Q: What does r²SCAN+U give for LiTl<sub>2</sub>PuBr<sub>6</sub> [P2<sub>1</sub>/c]?
A: The volume is 32 Å³ per atom.

Q: What does r²SCANh give for Ga24Al7BN32 [P1]?
A: The volume is 11 Å³ per atom.

Task: estimate the r²SCAN result for Sr<sub>3</sub>Ga<sub>3</sub>Al [C2/m].
Answer: volume 28 Å³ per atom

Q: What does r²SCAN give for HfPd<sub>2</sub> [I4/mmm]?
A: The volume is 17 Å³ per atom.

Task: estimate the r²SCAN result for VSn [P6/mmm].
Answer: volume 20 Å³ per atom

Q: What does OFR2 give for YZrP<sub>2</sub> [P4/mmm]?
A: The volume is 20 Å³ per atom.

Task: estimate the GGA-PBEsol result for TaMoFe<sub>4</sub> [P-3m1] ((0001) plane strained biaxially by -1.2%) (remark: doubtful).
Answer: volume 12 Å³ per atom

Task: estimate the r²SCAN result for RhZn<sub>2</sub>Ge [P6<sub>3</sub>/mmc].
Answer: volume 15 Å³ per atom

Task: estimate the AM05 result for Hf<sub>2</sub>MnIn [P4/mmm].
Answer: volume 18 Å³ per atom

Q: What does GGA-PBEsol give for ordered W<sub>0.6</sub>Mo<sub>0.4</sub> [Fmmm] (-1.5% strain applied along the [001] axis)?
A: The volume is 15 Å³ per atom.

Q: What does r²SCAN give for MgSnF6 [P312]?
A: The volume is 12 Å³ per atom.

Task: estimate the r²SCAN result for HfTiPt<sub>3</sub>Ni<sub>3</sub> [Fmmm] (under 1.5 GPa pressure).
Answer: volume 14 Å³ per atom

Task: estimate the r²SCAN result for Ba2Au2HgH6 [C2/m].
Answer: volume 18 Å³ per atom

Task: estimate the r²SCAN result for Sc2Ti3Si4 [Pnma].
Answer: volume 16 Å³ per atom

Task: estimate the r²SCAN+U result for EuGe<sub>2</sub>VO<sub>7</sub> [C2].
Answer: volume 13 Å³ per atom

Task: estimate the GGA-PBEsol result for SrSn<sub>2</sub>Se<sub>4</sub> [Fdd2] (remark: it relaxed far from the starting structure).
Answer: volume 29 Å³ per atom
Experiment gives it a volume of 28.99 Å³/atom (293 K, diffraction).

Task: estimate the HSE result for Pb3Ga2O6 [I4/mmm].
Answer: volume 14 Å³ per atom

Q: What does r²SCAN+rVV10 give for ordered W<sub>0.25</sub>Mo<sub>0.75</sub>S<sub>2</sub> [P-6m2]?
A: The volume is 18 Å³ per atom.

Q: What does r²SCAN give for CaLaIr [I4mm]?
A: The volume is 29 Å³ per atom.

Q: What does mBEEF give for Sc<sub>2</sub>RuIn [P4/mmm] (under 4.5 GPa pressure)?
A: The volume is 19 Å³ per atom.
In the lab, Sc2RuIn (P4/mmm) at ambient pressure shows a volume of 19.23 Å³/atom (293 K, diffraction).

Q: What does r²SCAN give for YPdAuZn [R3m]?
A: The volume is 19 Å³ per atom.

Q: What does r²SCAN+rVV10 give for LiCdCl<sub>3</sub> [Pnma]?
A: The volume is 23 Å³ per atom.

Task: estimate the r²SCAN result for Y<sub>5</sub>Pd<sub>2</sub>Al<sub>3</sub> [Cmcm].
Answer: volume 24 Å³ per atom

Q: What does r²SCAN+D3(BJ) give for CH<sub>5</sub>NS<sub>2</sub> [Pc] (under 4 GPa pressure)?
A: The volume is 11 Å³ per atom.